With r²SCAN, we obtain for CrAl7Bi4O18 (space group P2, No. 3) a mean atomic volume of 12.1 Å³/atom.
With r2SCAN+rVV10, we obtain for KInTe2(100) covered by TiAl(101) a minimum distance across the interface d_min of 2.65 Å and an interfacial dipole of 0.388 eV.
Calculations on InPdRhLi (space group F-43m, No. 216) with r²SCAN yield an intraband plasma frequency of 5.40 eV, a √⟨v_F²⟩ of 8.28 ×10⁵ m/s and a λ × ρ_0 of 15.1 ×10⁻¹⁶ Ω m².
With r²SCAN, we obtain for ScCuPbSeS2 (space group Cmcm, No. 63) a mean atomic volume of 21.1 Å³/atom.
With r2SCAN with hybrid band edges, we obtain for the Y0.8La0.2O1.5–4H-SiC interface (remark: a learned potential made the glass; this method failed a lab check: barrier for electrons) an electron injection barrier of 0.131 eV.
With r2SCAN+rVV10 with HSE06 band edges, we obtain for an oxygen monovacancy in Sr4SbAsO (space group I4mm, No. 107) (remark: further charges may be stable) a number of unpaired electrons in the +2 charge state of 0.00, a number of unpaired electrons in the +1 charge state of 1 and a number of unpaired electrons in the 0 charge state of 0.00.
With r2SCAN+rVV10 with HSE06 band edges, we obtain for a Pt(111) contact on cubic CdS(111)A (remark: this method failed a lab check: a barrier's change between two metals on one substrate) a φ_Bn of 1.16 eV and a φ_Bp of 0.945 eV. In experiments on Pt on CdS, the Schottky barrier for electrons is 1.1 eV (300 K).
Calculations on Mo2NbFeSe8 (space group Pmm2, No. 25) with r2SCAN+rVV10 yield a theoretical E_g of 0.00 eV.
Calculations on C2N2Se (space group Cmce) (at 4 GPa) with HSE06+D3(BJ) yield a mean atomic volume of 16.5 Å³/atom. As measured, C2N2Se (Pbca) at ambient pressure has a volume of 18.94 Å³/atom (200 K, diffraction).
Calculations on AlLa6Sb2 (space group P-62m, No. 189) with r2SCAN+rVV10 yield a first-neighbor distance r(La–Al) of 3.15 Å and a first-neighbor distance r(La–Sb) of 3.32 Å.
With PET-OMat-S+D3(BJ) (machine-learned potential), we obtain for InSbS3 (space group Cmc21, No. 36) (-2.4% uniaxial strain along [010]) a total energy per atom referenced to zero strain of 1.806 meV/atom and a longitudinal stress in uniaxial tension (+) or compression (−) of -1.064 GPa.
With r2SCAN+U+rVV10, we obtain for Al2MnCl8 (space group C2/c, No. 15) a Curie-Weiss temperature θ_CW of -1.2 K.
With r2SCAN+rVV10, we obtain for Li3VSe4 (space group P-43m) a m_e* (DOS) of 3.5 m_e, a CB effective density of states at room temperature of 1.7e+20 cm^-3, an energy separation to the next conduction band of 0.00 eV, a m_h* of 1.6 m_e, a density of states effective mass of holes of 3.7 m_e and an effective density of states in the valence band at room temperature of 1.8e+20 cm^-3.
Calculations on LuSi on Si(001), with segregated La with r²SCAN yield an interfacial energy of 0.74 J/m².
Calculations on Au4Sb (space group I4/m, No. 87) with r²SCAN yield a formation energy per atom of 0.09 eV/atom.
Calculations on a neutral aluminum monovacancy in AlGaNi2Co2Ti2 (space group P-4m2, No. 115) (32-atom cell, from the pure elements) with r²SCAN yield an energy of formation of 3.90 eV.
With PBEsol, we obtain for Ag2Na4I5Cl (space group C2/m, No. 12) a conduction-band effective mass of 0.25 m_e.
With r²SCAN, we obtain for TlYS2O8 (space group P-3m1, No. 164) an effective mass of conduction electrons within the a–b plane of 0.60 m_e and a conduction-band effective mass along c of 0.76 m_e.
With PBE0, we obtain for the complex formed by a gallium-on-zinc antisite and an oxygen monovacancy in ZnGaInO4 (space group P2/m, No. 10) (an ordered alloy) a complex binding energy for Ga(Zn) (q = +1) + V(O) (q = +2) ⇌ (Ga(Zn)-V(O)) (q = +3) (energy released on pairing) of -0.93 eV and a complex binding energy for Ga(Zn) (q = +1) + V(O) (q = 0) ⇌ (Ga(Zn)-V(O)) (q = +1) (energy released on pairing) of -0.25 eV.
Calculations on Zn4MgO5 (space group P3m1, No. 156) with r²SCAN (remark: signs depend on the cell's orientation) yield an electronic contribution to the Pockels coefficient r33 of -3.39 pm/V, an electronic contribution to the Pockels coefficient r13 of 1.24 pm/V, an electronic contribution to the Pockels coefficient r51 of 1.25 pm/V and an electronic contribution to the Pockels coefficient r22 of -0.19 pm/V.
With r²SCAN, we obtain for LuTaC2 (space group R-3m) an incompressibility of 231 GPa.
Calculations on BaSrYWO6 (space group P-1) with r2SCAN+U yield a distance to the convex hull of 28 meV/atom and a calculated density of 6.80 g/cc.
With AMSET without the carriers' screening of phonons (r2SCAN's bands fitted to HSE06's, with spin-orbit coupling), we obtain for Bi2Ge3O9 (space group P63/m, No. 176) an AMSET-calculated hole mobility μ_h at 600 K of 2 cm² V⁻¹ s⁻¹, a maximum p-type power factor at 600 K from AMSET of 1.5 μW/(cm K²), a Seebeck coefficient calculated with AMSET at 600 K and a hole concentration of 10¹⁹ cm⁻³ of 420 uV/K, a peak p-type ZT at 600 K with an assumed lattice thermal conductivity of 0.08, a second-best-axis μ_p at 600 K computed with AMSET of 2 cm² V⁻¹ s⁻¹ and an intrinsic hole–polar-phonon scattering rate at 600 K of 609.3 per ps.
Calculations on Ni4Ag3YO12 (space group Im-3, No. 204) with r2SCAN+U yield a site-projected magnetic moment of Ni of 1.17 Bohr magnetons and a site-projected magnetic moment of O of -0.07 Bohr magnetons.